Calculated properties

Task: estimate the DFT-r2SCAN result for U2Os2Zn [Immm].
Answer: net magnetic moment 0.53 μB per atom

Task: estimate the DFT-r2SCAN result for Pb8Ti8O23 [Pm].
Answer: net magnetic moment 0.00 μB per atom

Q: What does DFT (LDA) give for Fe5Ga [P4/mmm] (on the lattice of Fe5Si)?
A: The net magnetic moment is 1.86 μB per atom.

Q: What does DFT-r2SCAN give for Ta4WC4 [I4/m]?
A: The net magnetic moment is 0.00 μB per atom.

Q: What does r²SCAN+U give for FeBPO4(OH)2 [P3221]?
A: The net magnetic moment is 0.36 μB per atom.

Q: What does r²SCAN+U give for ErNi2ScO5 [Pmc21] (remark: 4f moments left out)?
A: The net magnetic moment is 0.00 μB per atom.

Measurements on unstrained Ni (Fm-3m) find a saturation moment per atom of 0.62 μB (experimental value quoted from the CRC Handbook).
Task: estimate the r²SCAN+SOC result for γ-nickel (+0.75% [111] uniaxial strain).
Answer: net magnetic moment 0.72 μB per atom

Q: What does DFT-r2SCAN give for La5Pd2As [I4/mcm]?
A: The net magnetic moment is 0.07 μB per atom.

Q: What does DFT-HSE06 give for La2Co3RhPt6 [C2/m] (remark: not the ground state; doubtful: the cell isn't fully relaxed)?
A: The net magnetic moment is 0.67 μB per atom.

Task: estimate the DFT-r2SCAN result for Mn3Co4Ga [I4/mmm].
Answer: net magnetic moment 1.52 μB per atom

Q: What does DFT-r2SCAN give for ScCo6Sn6 [P6/mmm]?
A: The net magnetic moment is 0.00 μB per atom.

Task: estimate the DFT-r2SCAN result for Co2Cu3Au3 [P2/m].
Answer: net magnetic moment 0.49 μB per atom